| Element | First ionization energy (eV) |
|---|---|
| chlorine | 12.97 |
| argon | 15.76 |